LiNiH$_2$ (space group P4/mmm, no. 123) / PET-OMAD-S (machine-learned potential) (remark: doubtful) / α$_V$/3 (300 K) 12.65 ppm/K / Grüneisen γ(300 K) 1.407 / heat capacity at constant pressure (300 K) 53.20 J/(mol K) / S_298.15 42.80 J/(mol K)
galena (PbS) / LDA / α$_V$/3 (300 K) 16.44 ppm/K / Grüneisen γ(300 K) 2.010 / heat capacity at constant pressure (300 K) 49.60 J/(mol K) / S_298.15 86.66 J/(mol K); vs expt.: linear thermal expansion coefficient 19 10⁻⁶/K (cubic, single crystal), Grüneisen parameter 2 (NaCl type), heat capacity 49 J/(mol K) (galena, 289 to 324 K), standard entropy 91.2 J/(mol K) (298.15 K, evaluated compilation)
GaB$_3$As$_4$ (space group P-43m, no. 215) / PET-OMAD-S (machine-learned potential) / α$_V$/3 (300 K) 4.890 ppm/K / Grüneisen γ(300 K) 0.794 / heat capacity at constant pressure (300 K) 156.24 J/(mol K) / S_298.15 166.48 J/(mol K)
HfTa$_3$C$_4$ (space group Pm-3m, no. 221) / GGA-PBEsol / α$_V$/3 (300 K) 5.178 ppm/K / Grüneisen γ(300 K) 1.842 / heat capacity at constant pressure (300 K) 148.96 J/(mol K) / S_298.15 158.24 J/(mol K)
ordered Hf$_{0.75}$Zr$_{0.25}$N (space group Pm-3m, no. 221) / PET-OMAD-S (machine-learned potential) / α$_V$/3 (300 K) 5.855 ppm/K / Grüneisen γ(300 K) 1.631 / heat capacity at constant pressure (300 K) 39.48 J/(mol K) / S_298.15 43.04 J/(mol K)
ordered Mg$_{0.5}$Cd$_{0.5}$Te (space group P-4m2, no. 115) / PET-OMAD-S (machine-learned potential) / α$_V$/3 (300 K) 6.591 ppm/K / Grüneisen γ(300 K) 0.633 / heat capacity at constant pressure (300 K) 48.06 J/(mol K) / S_298.15 87.94 J/(mol K)
Be (space group P6$_3$/mmc, no. 194) / PET-OMAD-S (machine-learned potential) / α$_V$/3 (300 K) 12.77 ppm/K / Grüneisen γ(300 K) 1.375 / heat capacity at constant pressure (300 K) 15.92 J/(mol K) / S_298.15 8.970 J/(mol K); vs expt.: linear thermal expansion coefficient 12.4 10⁻⁶/K (technical grade), Grüneisen parameter 1.18 (hcp), heat capacity 16.44 J/(mol K) (298.15 K), standard entropy 2.28 cal/(mol K)
B1 KF, at 5 GPa / GGA-PBEsol / α$_V$/3 (300 K) 17.22 ppm/K / Grüneisen γ(300 K) 1.292 / heat capacity at constant pressure (300 K) 47.00 J/(mol K) / S_298.15 59.00 J/(mol K); vs expt.: KF (Fm-3m) at ambient pressure: linear thermal expansion coefficient 31.4 10⁻⁶/K (300 K), Grüneisen parameter 1.48 (expansion), heat capacity 49 J/(mol K) (298 K), standard entropy 66.55 J/(mol K) (298 K)